Computed values

## TiWP2 (Imm2, orthorhombic)
r²SCAN results
calculated density: 8.29 g/cm3
energy relative to competing phases: -9 meV atom⁻¹
cohesive energy per atom: 5.74 eV/atom
electronic DOS g(EF): 0.08 per eV per atom

## MoCr2Ge (P4_2/mmc, tetragonal)
r²SCAN results
abs(CQ) for Cr: 6.33 MHz
highest pure quadrupole resonance frequency of chromium: 3.32 MHz
Ge-site Vzz: -4.99 ×10²¹ V/m²
η of the EFG at Ge: 0.01
abs(CQ) for Ge: 23.6 MHz
highest pure quadrupole resonance frequency of germanium: 3.94 MHz

## Pb2ScNbO6 (P21/c)
r²SCAN results
number of 6s electrons per lead atom in filled states: 1.9
centroid of the occupied Pb 6s PDOS (E_VBM = 0): -5.69 eV
number of 6p electrons per lead atom in filled states: 0.8
centroid of the occupied Pb 6p PDOS (E_VBM = 0): -3.39 eV
number of 3d electrons per scandium atom in filled states: 1.2
centroid of the occupied Sc 3d PDOS (E_VBM = 0): -3.21 eV

## Li3DySb2 (P-3m1, trigonal)
HSE results
intrinsic Saa(300 K): -239 μV K⁻¹
intrinsic Saa(600 K): -183 μV K⁻¹
intrinsic Saa(900 K): -157 μV K⁻¹
intrinsic Seebeck coefficient along the c axis at room temperature: 203 μV K⁻¹
intrinsic Seebeck coefficient along the c axis at 600 K: 150 μV K⁻¹
intrinsic Seebeck coefficient along the c axis at 900 K: 134 μV K⁻¹

## SrCu2Te2 (P-3m1, trigonal)
GGA-PBEsol results
remark: doubtful: the cell is unstable against strain in DFT
elastic stiffness coefficient c11: 86.65 GPa
elastic stiffness coefficient c12: 45.16 GPa
elastic stiffness coefficient c13: 35.36 GPa
elastic stiffness coefficient c33: 86.97 GPa
elastic stiffness coefficient c44: -71.16 GPa

## NaMnBr3 (Ama2, orthorhombic)
r2SCAN+U+rVV10 results
average electron effective mass: 0.63 m0

## Cd5SeS4 (R3m, rhombohedral), F on the S site (F_S), Wyckoff site 3a, (x, y, z) = (0, 0, 0.25), atomic chemical potentials minimizing the defect formation energy
r2SCAN+rVV10 with HSE06 band edges results
remark: further charges may be stable
defect formation energy at mid-gap: 0.63 eV

## LaRh2Ga9 (P6/mmm, hexagonal)
r²SCAN results
site-resolved magnetic moment (La): 0.05 Bohr magnetons

## wurtzite InAs (P6₃mc, #186), Nd substitutional on In, in the growth limit that most favours this defect
r2SCAN+rVV10 with HSE06 band edges results
defect formation energy at mid-gap: 1.81 eV

## GePb2Te3 (C2/m), on the lattice of GeSn2Te3
GGA-PBEsol results
minimum optical phonon frequency ω_min at the Γ point (imaginary modes negative): 54.55 cm⁻¹

## K6U5V2O23 (P2_1/c, monoclinic)
r²SCAN results
average volume per atom: 17 Å3/atom
experiment: volume 16.65 Å³/atom (diffraction)

## InP/InxGa1−xAs (x = 0.75) interface grown on In0.625Al0.375As(110)
HSE06 with spin–orbit coupling results
CBM of In0.75Ga0.25As relative to InP: -0.363 eV
VBM of InP relative to In0.75Ga0.25As: -0.472 eV
calculated energy gap of InP: 1.286 eV
calculated energy gap of In0.75Ga0.25As: 0.451 eV

## C14H15NO2 (Aea2, orthorhombic)
r2SCAN+rVV10 results
energy above the convex hull: 200 meV atom⁻¹
cohesive energy per atom: 4.92 eV/atom
calculated density: 1.34 g/cm3

## BaCuBSe3 (C2/m), at 6 GPa
HSE results
remark: without LO-TO splitting
highest phonon wavenumber at q = 0 (without LO–TO splitting): 782 cm⁻¹

## InAs1−xPx (x = 0.875)/InAs1−xPx (x = 0.5625) interface grown on InAs0.125P0.875(001)
HSE06 with spin–orbit coupling results
CBM of InAs0.4375P0.5625 relative to InAs0.125P0.875: -0.141 eV
VBM of InAs0.125P0.875 relative to InAs0.4375P0.5625: -0.194 eV
calculated energy gap of InAs0.125P0.875: 1.227 eV
calculated energy gap of InAs0.4375P0.5625: 0.892 eV

## Cs3Rb4KCl8 (R-3m)
r2SCAN+rVV10 shifted to the HSE06 gap results
static index of refraction (electronic only): 1.56
electronic dielectric constant: 2.43
RI at 589 nm: 1.57
optical anisotropy Δn in the long-wavelength limit: 0.000
Δn(589 nm): 0.000
Vd: 50

## Ba2PoO4 (I4/mmm, tetragonal)
r²SCAN results
calculated energy band gap: 0.6 eV

## Cs2CdCl2Br2 (I4/mmm, tetragonal)
GGA-PBEsol results
minimum optical phonon frequency ω_min at the Γ point (imaginary modes negative): 38.49 cm⁻¹
average high-frequency dielectric constant: 3.208
long-wavelength index of refraction (isotropic average): 1.791
birefringence (ne − no): -0.004

## CrTi2Te6 (P-3m1, trigonal)
r2SCAN+rVV10 results
abs(CQ) for Ti: 15.0 MHz
highest pure quadrupole resonance frequency of titanium: 3.22 MHz

## L12 ZrRh3 (Pm-3m, cubic), under biaxial strain of +3.6% in the (111) plane
GGA-PBEsol results
minimum optical phonon frequency ω_min at the Γ point (imaginary modes negative): 112.1 cm⁻¹

## Rb4Y3PuO8 (R-3m, rhombohedral)
r²SCAN results
size of the spin moment per plutonium atom with spin-orbit interaction included: 4.19 Bohr magnetons
total spin magnetization with SOC: 4.85 μB per formula unit

## SrLa2Mn3O9 (P-3c1)
r2SCAN+U results
bare plasma frequency ωpl: 2.60 eV
rms Fermi velocity ⟨v_F²⟩^(1/2): 6.53 ×10⁵ m/s
ρλ: 50.9 ×10⁻¹⁶ Ω m²
minimum plasma frequency: 2.31 eV
maximum plasma energy ħω_p: 2.73 eV
resistivity × MFP along the best axis: 47.2 ×10⁻¹⁶ Ω m²

## Hf4TiPt3 (Cmmm), on the lattice of Ta4TiPt3
r²SCAN results
calculated energy band gap: 0.0 eV

## HfTiN2 (P63/mmc), (11-20) surface, 7.7 Å film
HSE results
remark: doubtful: it includes the strain energy of another functional's geometry
surface energy γ: 2.7 J m-2

## PtSnO4 (P2/m, monoclinic)
r²SCAN results
first-order pressure coefficient of the electronic gap: 74.7 meV/GPa
calculated bandgap volume deformation potential αV: -15.4 eV
bulk modulus: 206 GPa

## La8RuAg2N (P-1, triclinic)
r²SCAN results
Ru-site Vzz: -19.4 ×10²¹ V/m²
η of the EFG at Ru: 0.46
abs(CQ) for Ru: 216 MHz
highest pure quadrupole resonance frequency of ruthenium: 62.3 MHz
Ag-site Vzz: -6.09 ×10²¹ V/m²
η of the EFG at Ag: 0.51

## CuAgSn (F-43m, cubic)
r²SCAN results
bulk modulus B: 88 GPa

## Zr2CS MAX phase
r²SCAN results
450 nm reflectance: 38 %
550 nm reflectance: 43 %
633 nm reflectance: 48 %
650 nm reflectance: 49 %

## Cs2PdF5 (P4/mmm, tetragonal)
r²SCAN results
ΔE to next VB (same spin): 1.00 eV

## Ti2ReIr2CoAl2 (P-4m2, tetragonal)
r²SCAN results
elastic stiffness coefficient c13: 163.8 GPa
elastic stiffness coefficient c33: 343.0 GPa
elastic stiffness coefficient c44: 131.9 GPa
maximum local spin moment: 1.175 Bohr magnetons
VRH Poisson's ratio: 0.278
aggregate compressional wave velocity VP: 5.704 km/s

## La2Ag (I4/mcm, tetragonal)
r²SCAN results
lightness (L*): 87
redness (a*): -5
color parameter b*: 6
metric chroma C*ab: 8

## TiRuRhAl (F-43m, cubic)
DFT-LDA results
bulk modulus B: 242 GPa